Simulation summary

[HSE06+D3(BJ)] triclinic PtS2Cl6 (space group P-1): volume = 25.2 Å³/atom
[r2SCAN meta-GGA] spinel cadmium indate: volume = 13.9 Å³/atom; vs expt.: volume = 13.75 Å³/atom (diffraction)
[r2SCAN meta-GGA] orthorhombic Ta2TiMoSi4 (space group Pmm2), uniaxial [010] strain of -1%: volume = 15.3 Å³/atom
[PET-MAD-S 1.6 (machine-learned potential)] In5GaAsPSb4 (space group Cm), +1% uniaxial strain along [100]: volume = 31.2 Å³/atom